Computed values

Experiment gives PbSnO3 (Fd-3m) a band gap of 2.8 eV (powder, UV-vis diffuse reflectance).
Q: What does hybrid DFT (HSE06) give for lead metastannate [C2/m]?
A: The calculated minimum direct band gap is 3.409 eV.

Q: What does HSE12 give for SrNaSb [P6_3/mmc]?
A: The calculated minimum direct band gap is 0.474 eV and the harmonic mean of the directional hole effective masses is 0.144 m_e.

Q: What does N12-SX give for B4P2AsSb [R3m]?
A: The calculated minimum direct band gap is 2.419 eV.

Measurements on unstrained LuVO4 (I41/amd) find a band gap of 3.76 eV (optical absorption).
Task: estimate the DD-RSH-CAM+SOC result for zircon lutetium orthovanadate (+2% uniaxial strain along [110], other dimensions held).
Answer: calculated minimum direct band gap 6.092 eV

Measurements on BaHfN2 (P4/nmm) find a smallest direct gap of 2.18 eV (298 K, diffuse reflectance).
Q: What does SCAN give for BaHfN2 [P4/nmm]?
A: The calculated minimum direct band gap is 1.634 eV.

Experimentally, SnS2 (CdI2 type (C6), P-3m1) has a smallest direct gap of 2.88 eV (direct transition, optical absorption).
Q: What does HSE06+D3(BJ) give for tin(IV) sulfide [R-3m]?
A: The calculated minimum direct band gap is 2.520 eV.

Q: What does AM05 give for HgCu2SiSeTe3 [Cm] (-3.6% uniaxial strain along [100]) (remark: doubtful: the gap is so narrow that the bands may be crossed or inverted)?
A: The calculated minimum direct band gap is 0.128 eV.

Task: estimate the hybrid DFT (HSE06) result for ordered Cd0.6Hg0.4Se [R3m] (-0.5% biaxial strain in the (10-10) plane).
Answer: calculated minimum direct band gap 0.666 eV

Task: estimate the DD-r2SCANH result for AlBiO3 [Pcca].
Answer: calculated minimum direct band gap 4.321 eV

As measured, unstrained Ta2O5 (Amm2) has a band gap of 4.0 eV (powder, diffuse reflectance).
Task: estimate the HISS+SOC result for tantala [C2/m] (-1% biaxial strain in the (100) plane).
Answer: calculated minimum direct band gap 5.681 eV

Task: estimate the hybrid DFT (HSE06) result for Li3AgLu4Se8 [P-3m1].
Answer: calculated minimum direct band gap 2.034 eV

Q: What does GLLB-SC give for In2Ag2SeS3 [C2] (+1.5% biaxial strain in the (001) plane)?
A: The calculated minimum direct band gap is 1.275 eV.

Q: What does hybrid DFT (HSE06) give for Y2C3N6 [R-3c] (+3.6% biaxial strain in the (0001) plane, other dimensions held)?
A: The calculated minimum direct band gap is 5.213 eV, the strain-induced change in total energy is 16.34 meV per atom and the mean biaxial stress (tension positive) is 4.426 GPa.

Task: estimate the RS-DDH result for ZnTeO4 [P2/c] (at 12 GPa).
Answer: calculated minimum direct band gap 4.085 eV

Q: What does HISS give for PbAgSeF [P4/nmm]?
A: The calculated minimum direct band gap is 2.737 eV.

Q: What does revPBE0 give for ZnGe2O5 [P-1]?
A: The calculated minimum direct band gap is 4.972 eV.

Task: estimate the TPSSh result for SnPb3Se4 [R-3m].
Answer: calculated minimum direct band gap 0.482 eV

Q: What does PBE0-1/3 give for ZnCd3SSe3 [P3m1] (+0.75% uniaxial strain along [1-100])?
A: The calculated minimum direct band gap is 2.779 eV.

Q: What does AM05 give for Al2GaLuO6 [R3m]?
A: The calculated minimum direct band gap is 2.876 eV.

Experiment gives HgCl2 (Pnma) a band gap of 4.4 eV.
Task: estimate the hybrid DFT (HSE06) result for mercury(II) chloride [R-3m].
Answer: calculated minimum direct band gap 3.385 eV

Task: estimate the hybrid DFT (HSE06) result for InGeP [P3m1].
Answer: calculated minimum direct band gap 0.751 eV

Q: What does hybrid DFT (HSE06) give for HgN6 [C2] (on the lattice of ZnN6) (remark: doubtful: two programs disagree under PBEsol)?
A: The calculated minimum direct band gap is 3.331 eV.

Q: What does hybrid DFT (HSE06) give for CdSn5Se6 [C2/m]?
A: The calculated minimum direct band gap is 0.413 eV.

Q: What does hybrid DFT (HSE06) give for Hf2N2S [P-3m1]?
A: The calculated minimum direct band gap is 3.027 eV.

Task: estimate the MS1 result for Ag2SrSe2 [P-3m1].
Answer: calculated minimum direct band gap 0.866 eV

Task: estimate the hybrid DFT (HSE06) result for Ga2AlBAs4 [P3m1] (on the lattice of Ga2AlBP4).
Answer: calculated minimum direct band gap 0.907 eV

Task: estimate the r2SCAN0 result for Lu2SrS2H4 [I4/mmm] (+1% uniaxial strain along [100]).
Answer: calculated minimum direct band gap 3.634 eV

Task: estimate the MS0 result for Tl3PS3 [R3m].
Answer: calculated minimum direct band gap 1.609 eV

Task: estimate the DFT (PBEsol) result for AlIn4P4Sb [Imm2] (-1.5% biaxial strain in the (001) plane).
Answer: calculated minimum direct band gap 0.259 eV

Q: What does HSEsol give for AcCd2BiO6 [R3] (-1.2% biaxial strain in the (0001) plane)?
A: The calculated minimum direct band gap is 2.340 eV.

Task: estimate the hybrid DFT (HSE06) result for Bi2AuRb2Cs3 [R-3m].
Answer: calculated minimum direct band gap 1.284 eV

Q: What does DFT (r2SCAN) give for In3LuC3 [P6_3/mmc]?
A: The calculated minimum direct band gap is 0.482 eV.